{"formula": "AgSr₂LiSb₂", "sg": "No. 187", "xc": "HSEsol", "calculated energy band gap [eV]": 0.8}
{"formula": "La₄SbSeS₂", "sg": "No. 47", "xc": "DFT-PBEsol", "calculated energy band gap [eV]": 0.0}
{"formula": "Rb2Mg(SO4)2·6H2O", "sg": "P21/c", "xc": "DFT-HSE06", "calculated energy band gap [eV]": 7.0}
{"formula": "Co2PdRhO6", "sg": "R3", "xc": "DFT-HSE06", "calculated energy band gap [eV]": 1.8}
{"formula": "C₆H₂B₂Cl₂S₄", "sg": "No. 2", "case": "at 2 GPa", "xc": "HSE06+D3", "calculated energy band gap [eV]": 4.1}
{"formula": "Cs₂GeOS₂", "sg": "No. 12", "xc": "DFT-HSE06", "calculated energy band gap [eV]": 4.1}
{"formula": "LiNbO3-type zinc metatitanate", "xc": "DFT-HSE06", "calculated energy band gap [eV]": 4.6, "observed": "ZnTiO3 (R-3): band gap = 3.1 eV"}
{"formula": "wurtzite cadmium(II) sulfide", "sg": "No. 186", "case": "+1% isotropic strain within the (101̄0) plane", "xc": "HSE06@PBE", "calculated energy band gap [eV]": 2.0, "observed": "unstrained CdS (P63mc): band gap = 2.5 eV (298 K)"}
{"formula": "VCa₃N₃", "sg": "No. 63", "xc": "DFT-HSE06", "calculated energy band gap [eV]": 1.9}
{"formula": "CdNa₂GeF₈", "sg": "No. 65", "xc": "DFT-HSE06", "calculated energy band gap [eV]": 6.3}
{"formula": "Sr₄As₂BrI", "sg": "No. 166", "xc": "HISS", "calculated energy band gap [eV]": 2.4}
{"formula": "Zn₃Te₂Se", "sg": "No. 9", "xc": "G0W0 with spin-orbit coupling", "calculated energy band gap [eV]": 2.3}
{"formula": "SnSrK₂Se₄", "sg": "No. 121", "xc": "DFT-HSE06", "calculated energy band gap [eV]": 2.8}
{"formula": "Zn₃Mg₂SSe₄", "sg": "No. 160", "xc": "DFT-HSE06", "calculated energy band gap [eV]": 2.6}
{"formula": "Bi₂Pt₂Pd", "sg": "No. 166", "xc": "DFT-PBEsol", "calculated energy band gap [eV]": 0.0}
{"formula": "EuGd2Te4", "sg": "P2/m", "xc": "DFT-HSE06", "calculated energy band gap [eV]": 0.6}
{"formula": "SbNTe", "sg": "P21/c", "case": "+3% biaxial strain in the (001) plane", "xc": "GW (G0W0@r2SCAN)", "calculated energy band gap [eV]": 1.6}
{"formula": "Ga₂Pt₉Co", "sg": "No. 123", "xc": "DFT-r2SCAN", "calculated energy band gap [eV]": 0.0}
{"formula": "MnBaSe₃", "sg": "No. 194", "xc": "DFT-HSE06", "calculated energy band gap [eV]": 0.0}
{"formula": "disodium peroxide", "sg": "No. 189", "xc": "DFT-HSE06", "calculated energy band gap [eV]": 4.0}
{"formula": "PbTl₂HgBr₄", "sg": "No. 12", "xc": "DD-PBE0", "calculated energy band gap [eV]": 2.7}
{"formula": "PtNaCsAs₂", "sg": "No. 63", "xc": "DFT-HSE06", "calculated energy band gap [eV]": 0.9}
{"formula": "CaRbAs", "sg": "No. 129", "xc": "DFT-HSE06", "calculated energy band gap [eV]": 2.0}
{"formula": "C₁₈H₂₂NiO₁₄", "sg": "No. 2", "xc": "DFT-HSE06", "calculated energy band gap [eV]": 3.9}
{"formula": "Zn₄ZrSc₅", "sg": "No. 123", "xc": "DFT-r2SCAN", "calculated energy band gap [eV]": 0.0}
{"formula": "magnesium metasilicate", "sg": "No. 161", "case": "at 1.5 GPa", "xc": "revTPSS", "calculated energy band gap [eV]": 5.6, "observed": "MgSiO3 (enstatite, Pbca) at ambient pressure: band gap = 8.8 eV (300 K, normal-incidence specular reflectance)"}
{"formula": "Ti₂N₂S", "sg": "No. 36", "case": "-2% strain applied along the [001] axis", "xc": "GW (G0W0@r2SCAN)", "remark": "doubtful: the step to a band edge, which was taken from another method's bands, may not hold here", "calculated energy band gap [eV]": 2.7}
{"formula": "BiCaLi", "sg": "No. 62", "xc": "DFT-HSE06", "calculated energy band gap [eV]": 1.1}
{"formula": "perovskite cerium scandate", "xc": "DFT-HSE06", "calculated energy band gap [eV]": 3.6, "observed": "band gap = 2.91 eV"}
{"formula": "scandium(III) iodate", "sg": "No. 148", "xc": "DFT-HSE06", "calculated energy band gap [eV]": 5.3, "observed": "Sc(IO3)3 (P63): band gap = 4.52 eV (UV-vis-NIR optical absorption edge)"}
{"formula": "Pd4Ag3Bi", "sg": "I4/mmm", "xc": "DFT-HSE06", "calculated energy band gap [eV]": 0.0}
{"formula": "Al₃InP₄", "sg": "No. 156", "case": "applied [0001]–[11̄00] shear of +6.75%", "xc": "DFT (LDA)", "calculated energy band gap [eV]": 1.3}